DFT results

According to HSE, Na2CdO2 (P21/c) has an enthalpy of formation of -1.2 eV per atom.
At the GGA-PBE level, Lu3GaO6 (Cmc21) shows an enthalpy of formation of -3.1 eV per atom.
At the GGA-PBEsol level, NbRuRhAl (P4mm) shows an enthalpy of formation of -0.6 eV per atom.
At the HSE level, BiB2O3F3 (P1) shows an enthalpy of formation of -2.4 eV per atom.
According to PET-OMat-S (machine-learned potential), TaMoN2 (P-6m2) has an enthalpy of formation of -0.8 eV per atom.
According to r2SCAN+rVV10, scheelite-type lutetium orthoarsenate has an enthalpy of formation of -2.6 eV per atom.
According to PW91, ordered Sc0.5Al0.5N (R-3m) (remark: doubtful: it includes the strain energy of another functional's geometry) has an enthalpy of formation of -1.8 eV per atom.
At the r2SCAN+rVV10 level, β-gallium oxide hydroxide shows an enthalpy of formation of -1.8 eV per atom. When GaO(OH) (Pnma) is measured, the formation enthalpy is -705.1 kJ/mol (powder, from solubility measurements and heat-capacity entropy).
According to r²SCAN, NaPdH (P4/mmm) has an enthalpy of formation of -0.2 eV per atom.
At the r2SCAN+rVV10 level, antifluorite dilithium sulfide (Fm-3m) shows an enthalpy of formation of -1.5 eV per atom. Experiment gives it a formation enthalpy of -441.4 kJ/mol (298.15 K).
According to r2SCAN+rVV10, Rb2MnCl4 (dirubidium manganese tetrachloride) (I4/mmm) has an enthalpy of formation of -2.1 eV per atom.
According to r2SCAN+rVV10, Na3Sn2Bi (P4/mmm) has an enthalpy of formation of -0.3 eV per atom.
According to HSE, MgS2O7 (Cm) has an enthalpy of formation of -1.7 eV per atom.
At the r²SCAN level, Mn3ReN4 (Cmcm) shows an enthalpy of formation of -0.4 eV per atom.
According to r²SCAN, ordered Mg0.75Cd0.25 (I4/mmm) has an enthalpy of formation of -0.1 eV per atom. As measured, Mg3Cd (DO19, P63/mmc) has a formation enthalpy of -22.6 kJ/mol.
According to r²SCAN, COS (carbonyl sulphide) (R3m) has an enthalpy of formation of -0.5 eV per atom.
According to r²SCAN, PtGa4 (P4/mmm) has an enthalpy of formation of -0.3 eV per atom.
According to r2SCAN+rVV10, NaVCl3 (Pnma) has an enthalpy of formation of -1.9 eV per atom.
At the r²SCAN level, Sc4Ge4B3 (R3m) shows an enthalpy of formation of -0.5 eV per atom.
According to GGA-PBE, SrRh3B (Pm-3m) has an enthalpy of formation of -0.3 eV per atom.
According to PET-MAD-S 1.6 (machine-learned potential), Sr2ZnP2 (I4/mmm) has an enthalpy of formation of -1.1 eV per atom.
At the r2SCAN+rVV10 level, NaGeBrF2 (P21/m) shows an enthalpy of formation of -2.1 eV per atom.
At the GGA-PBEsol level, VWCS (R3m) shows an enthalpy of formation of -0.4 eV per atom.
According to GGA-PBEsol, TaVMoC2 (R3m) has an enthalpy of formation of -0.4 eV per atom.
At the GGA-PBE level, BaCr2As2 (I4/mmm) shows an enthalpy of formation of -0.5 eV per atom.
At the r²SCAN level, Ti3Ni8In5 (Pm-3m) shows an enthalpy of formation of -0.3 eV per atom.
According to r²SCAN, URhGe (uranium rhodium germanide) (P-62m) has an enthalpy of formation of -0.7 eV per atom.
At the r²SCAN level, Na2TeO3 (sodium tellurate(IV)) (Cc) shows an enthalpy of formation of -1.6 eV per atom. In experiments on Na2TeO3 (P21/c), the formation enthalpy is -1.733 eV/atom.
At the r²SCAN level, Cs2SiCl4 (Cm) shows an enthalpy of formation of -1.7 eV per atom.
According to rev-vdW-DF2, WTiMo2Te8 (Pmm2) has an enthalpy of formation of -0.3 eV per atom.
At the r²SCAN level, NbSiC2 (P-4m2) shows an enthalpy of formation of 0.1 eV per atom.
According to r2SCAN+rVV10, Li5InO4 (C2/m) has an enthalpy of formation of -2.0 eV per atom.